First-principles data

formula  symmetry  system  theory  remark  result  measured
NaCl-type lanthanum monosulfide  -  biaxially strained by +2% in the (001) plane  PBEsol  -  volume 25.3 Å³ per atom  unstrained LaS (Fm-3m): volume = 24.24 Å³/atom (diffraction)
HgZnGeTe$_{4}$  I$\bar{4}$  -  r2SCAN+rVV10  -  net moment 0.00 μB per atom  -
4H polytype of SiC containing 10^20.7 Al dopant atoms/cm³ after 2200 °C growth in a 10^−4 bar hydrogen ambient with anion share 1 followed by annealing at 1250 °C  -  -  HSE06 defect energies in mass action  hydrogen from H2 or its compound with the anion, whichever gives it the lower chemical potential  log10 of the holes per cm³ 20.36; log10 of the solubility per cm³ 20.30; supersaturation 0.460 eV  -
hilgardite-1A (Ca$_{2}$B$_{5}$O$_{9}$Cl·H$_{2}$O)  P1  -  r2SCAN  -  density 2.68 g/cm³; energy above competing phases -3 meV/atom; cohesive energy 6.05 eV/atom  density = 2.71 g/cm³ (hilgardite, triclinic, single crystal)
In2PAs  P-4m2  -  HSE06@PBE  -  calculated band gap 0.77 eV  -
NdTiNbO$_{6}$  Pna2$_{1}$  -  r2SCAN  -  density 5.72 g/cm³; energy above competing phases 1 meV/atom  -
Mg$_{2}$BiI  R$\bar{3}$m  -  r2SCAN  -  energy of formation -0.61 eV per atom  -
GaTa  Cmmm  uniaxial strain ∥ [010]: +3%, transverse dimensions constant  PBE  -  lowest optical phonon at the zone centre (negative if imaginary) 17.80 cm⁻¹  -
rock-salt strontium sulfide  -  -  PET-OMAD-S (machine-learned potential)  without LO-TO splitting  top optical phonon 183 cm⁻¹  zone-centre TO phonon = 185 cm⁻¹
potassium disilicate  Cc  -  r2SCAN  -  volume 15.3 Å³ per atom  volume = 15.15 Å³/atom (150 K, diffraction)
potassium germanium iodide  Cc  -  r2SCAN+rVV10  -  density 4.38 g/cm³; energy above competing phases 10 meV/atom; cohesive energy 2.72 eV/atom  -
LiTl2InF6  Fm-3m  -  HSE06  -  volume 15.4 Å³ per atom  -
ordered CdTe$_{0.5}$S$_{0.5}$  Cm  -  PBEsol  -  mean distance from S to its 4 nearest neighbours 2.571 Å; mean distance from Te to its 4 nearest neighbours 2.777 Å  -
D022 vanadium trialuminide  I4/mmm  biaxially strained by +2% in the (001) plane  RPBE  doubtful  density of states within about 0.2 eV of the Fermi level 0.211 states/eV per atom  -
ZrWAl$_{6}$  P4/mmm  -  PBEsol  -  elastic constant C33 263.7 GPa; elastic constant C44 104.1 GPa; Poisson's ratio (Hill average) 0.210; longitudinal speed of sound in a polycrystal 6.642 km/s; transverse speed of sound in a polycrystal 4.025 km/s; elastic Debye temperature 526.7 K  -
NbCo$_{3}$B$_{2}$  P6/mmm  -  PBE  -  energy of formation -0.42 eV per atom  -
Cd$_{2}$B$_{5}$O$_{9}$At·H$_{2}$O  P1  -  r2SCAN  -  energy of formation -2.00 eV per atom  -
ordered Ge$_{0.25}$Si$_{0.75}$  P$\bar{4}$m2  biaxially strained by +3.6% in the (100) plane  Tersoff (force field)  -  lowest optical phonon at the zone centre (negative if imaginary) 207.5 cm⁻¹  -
lithium boron nitride  I4/mmm  -  r2SCAN+rVV10  -  density 1.67 g/cm³; energy above competing phases 173 meV/atom; cohesive energy 4.27 eV/atom  Li3BN2 (α, tetragonal, P42212): density = 1.75 g/cm³ (experimental density)
TaRhW$_{2}$  P4/mmm  -  r2SCAN  -  energy of formation 0.04 eV per atom  -
rubidium trisulfide  Cmc2$_{1}$  -  derived from G0W0 with the Bethe-Salpeter equation (from r2SCAN)  -  calculated mismatch between the optical gap and 3.9 eV 1.46 eV  -
ordered Hf$_{0.25}$Zr$_{0.25}$Ti$_{0.5}$O$_{2}$  Pm  [010] axis strained uniaxially by -0.75%  HSE06+D3(BJ)  -  calculated smallest direct gap 4.806 eV  -
NaTi3N4  C2/m  -  r2SCAN  -  bulk modulus 213 GPa  -
tetragonal Fr3AlCl6  P42/m, No. 84  -  r2SCAN+rVV10  -  net moment 0.00 μB per atom  -
C15 HfV$_{2}$  Fd$\bar{3}$m  -  r2SCAN  -  volume 16.6 Å³ per atom  volume = 16.54 Å³/atom (diffraction)
Y2ZrNi2  R-3  -  r2SCAN  -  volume 21.0 Å³ per atom  -
ZrNiRu$_{2}$B$_{2}$  Cmmm  -  r2SCAN, from the elastic constants  -  longitudinal sound speed of a polycrystal 6.99 km/s; shear sound speed of a polycrystal 3.83 km/s; Debye temperature from the elastic constants 558 K  -
LiCu$_{5}$P$_{2}$  Immm  -  r2SCAN  -  plasma energy in r2SCAN 4.80 eV; resistivity at 300 K of a square wire 8 nm wide in r2SCAN 26.0 μΩ cm; phonon-limited resistivity at 77 K by Ziman's formula 2.26 μΩ cm; rise of the phonon-limited resistivity with temperature at 300 K in r2SCAN 0.374 % per K; Drude lifetime of the electrons at 300 K in r2SCAN 14.1 fs; ratio of the highest to the lowest resistivity by direction in r2SCAN 1.93  -
Ti$_{2}$CSn MAX phase  -  -  PBEsol  -  density 6.463 g/cm³; mean distance to the nearest neighbour 2.325 Å; lattice constant a 3.140 Å; lattice constant c 13.63 Å; mean distance from the Ti site to its 3 nearest neighbours 2.123 Å  density = 6.4 g/cm³ (theoretical density from lattice parameters), a = 3.163, c = 13.675 Å
potassium fluoride  Fm$\bar{3}$m  gap: G0W0  the Bethe-Salpeter equation (on r2SCAN's bands)  -  binding energy of the lowest singlet exciton by the Bethe-Salpeter equation 1.778 eV; height of the first bright exciton above the lowest singlet 0.000 meV; total oscillator strength of the first bright exciton 7.91 per nm³; best-polarised oscillator strength of the first bright exciton 7.9 per nm³; height of the lowest singlet exciton above the lowest triplet 217.7 meV  exciton binding energy = 0.9 eV (tightly bound (Frenkel) exciton)
Al2Ga2Te2SeS  -  sheet  PBE+D3  doubtful  ionization potential 5.58 eV  -
Cs2Na2H3F  P4/nmm  -  r2SCAN+rVV10  -  energy of formation -0.95 eV per atom  -